Q: What does r2SCAN meta-GGA give for Mg14InSn (space group P4/mmm)?
A: The bare conduction-electron plasma energy E_p is 6.78 eV, the lowest-energy plasmon is 11.40 eV, the negative of the ratio of the real to the imaginary part of the permittivity at 633 nm is 1.9, the solar absorptance α_s (opaque) is 14 %, the T_lum (film thickness 10 nm) is 20 % and the spectral width of the indefinite-permittivity range is 0.00 eV.

Q: What does r2SCAN+rVV10 give for SrEuTe₂ (strontium europium telluride) (space group R3̄m, rhombohedral)?
A: The ε_2 at 0.5 eV excluding the intraband (Drude) term is 3.2, the ε_2 at 0.75 eV excluding the intraband (Drude) term is 2.2, the ε_2 at 1 eV excluding the intraband (Drude) term is 1.7, the ε_2 at 1.25 eV excluding the intraband (Drude) term is 1.5, the ε_2 at 1.5 eV excluding the intraband (Drude) term is 1.4 and the ε_2 at 2 eV excluding the intraband (Drude) term is 0.74.

Task: estimate the r2SCAN meta-GGA result for the (01-12) surface of Rh2AuSn4 (space group R-3m) (ending in Sn over Au).
Answer: work function φ 4.38 eV

Task: estimate the r2SCAN meta-GGA result for Li2CeP2 (space group P-3m1) (at 300 K).
Answer: phonon thermal conductivity (κ_ph) 9.6 W/m·K, isotopically pure lattice thermal conductivity 9.7 W/m·K, lattice thermal conductivity κ_L for 100 nm grains 5.3 W/m·K, lattice thermal diffusivity 5.2 mm²/s, C_V per unit volume 1.84 MJ/(m³ K) and heat-capacity-weighted anharmonic linewidth-to-frequency ratio in percent 1.2

Task: estimate the HSE06 hybrid DFT result for AgSrSeCl (space group P4/nmm, tetragonal) (fixed SrAgTeCl cell).
Answer: theoretical electronic band gap 1.73 eV

Q: What does r2SCAN meta-GGA give for Mn₄BiSb₃ (manganese bismuth antimonide) (space group Pmm2, orthorhombic)?
A: The magnetisation μ_0M is 0.99 T and the degree of spin polarisation at the Fermi energy is 5 %.

Task: estimate the r2SCAN+rVV10 result for cubic LiCl(100) grown on antiperovskite Sr₃BiN(110), fit 2.
Answer: work of interfacial separation 0.476 J/m^2, minimum atom–atom distance between film and substrate 1.95 Å and interface dipole 0.909 eV

Task: estimate the r2SCAN meta-GGA result for ZnBaLiKF₆ (space group F4̄3m, cubic).
Answer: distance to the convex hull 0.0 meV atom⁻¹, energy of cohesion 4.44 eV/atom and calculated density 4.62 g/cm³

Task: estimate the r2SCAN+rVV10 result for Rb₃Tb₃NpS₈ (rubidium terbium neptunium sulfide) (space group R3̄m, rhombohedral).
Answer: absolute local spin moment on Np with SOC included and 4f moments omitted 2.81 Bohr magnetons

Task: estimate the r2SCAN meta-GGA result for LaPt₂Ge (lanthanum platinum germanide) (space group Pnma, orthorhombic).
Answer: NN Pt–Ge separation 2.54 Å and NN La–Pt separation 3.07 Å

Task: estimate the r2SCAN+rVV10 result for Hf2ZrS6 (space group C2/m) (at 300 K).
Answer: median heat-carrier MFP 120 nm, median group velocity v_g of the heat carriers 3.1 km/s and median relaxation time of heat-carrying phonons 44 ps

Task: estimate the r2SCAN+rVV10 result for fcc Cu(110) grown on orthorhombic Ta₃I₇(001).
Answer: minimum atom–atom distance between film and substrate 2.52 Å and interface dipole -0.32 eV

Task: estimate the r2SCAN meta-GGA result for Ca₂MnO₃ (calcium manganese oxide) (space group Immm, orthorhombic) (ε_[010] = +2.4%, uniaxial) (remark: doubtful).
Answer: directionally averaged hole effective mass (harmonic mean) 5.344 m_e

Q: What does r2SCAN+rVV10 give for AgAl₅Se₈ (silver aluminum selenide) (space group P4̄2m, tetragonal)?
A: The 4d orbital population per Ag atom (occupied states) is 9.8, the Ag 4d-band center vs. VBM (occupied states) is -3.17 eV, the 3p orbital population per Al atom (occupied states) is 1.6, the 4p orbital population per Se atom (occupied states) is 4.6 and the Se 4p-band center vs. VBM (occupied states) is -3.27 eV.

Q: What does HSE06 hybrid DFT give for FrAg₃F₆ (francium silver fluoride) (space group P1, triclinic)?
A: The largest absolute integrated magnetization in any Ag atomic sphere is 0.57 Bohr magnetons and the largest absolute integrated magnetization in any F atomic sphere is 0.11 Bohr magnetons.

Task: estimate the r2SCAN+rVV10 result for Tl₅LaCl₈ (thallium lanthanum chloride) (space group I4̄, tetragonal).
Answer: distance to the convex hull 9 meV atom⁻¹, energy of cohesion 3.58 eV/atom, calculated density 6.04 g/cm³ and formation enthalpy with spin-orbit coupling -1.626 eV/atom

Q: What does r2SCAN meta-GGA give for ScP₃O₉ (scandium metaphosphate) (space group Cc, monoclinic)?
A: The shear modulus G is 39 GPa and the E is 93 GPa.

Q: What does r2SCAN meta-GGA give for CsNa₂Gd₂BO₁₁P₂ (space group Cmcm, orthorhombic)?
A: The distance to the convex hull is 0.0 meV atom⁻¹, the energy of cohesion is 5.81 eV/atom and the calculated density is 4.33 g/cm³.

Q: What does r2SCAN meta-GGA give for Be₂RbP₃O₁₀ (space group C2/c, monoclinic) (remark: without LO-TO splitting)?
A: The highest Γ-point phonon frequency is 1289 cm⁻¹.

Task: estimate the HSE06 hybrid DFT result for Au4Cu3 (space group I4/mmm).
Answer: average volume per atom 15.2 Å^3/atom

Task: estimate the MS-PBEl result for Zr₆IrSb₂ (zirconium iridium antimonide) (space group P6̄2m, hexagonal) (ε_biax = -2.4% in the (0001) plane).
Answer: N(E) within ~0.2 eV of E_F 0.935 states/eV per atom

Q: What does r2SCAN meta-GGA give for LuS (lutetium monosulfide) (space group P6̄m2, hexagonal)?
A: The enthalpy of formation is -1.99 eV/atom.
Measurements on LuS (Fm-3m) find a formation enthalpy of -416.6 kJ/mol (powder, 298 K, Knudsen effusion mass spectrometry with Gibbs-Duhem integration).

Task: estimate the r2SCAN meta-GGA result for Cs₃P₆N₁₁ (space group P4₁32, cubic) (absolute temperature 300 K).
Answer: frequency ω at which the normalized cumulative κ_L reaches 50% 55 cm⁻¹ and frequency ω at which the normalized cumulative κ_L reaches 90% 435 cm⁻¹

Task: estimate the DFT (PBEsol) result for AlIn₄P₃Sb₂ (space group I4̄m2, tetragonal).
Answer: enthalpy of formation -0.13 eV/atom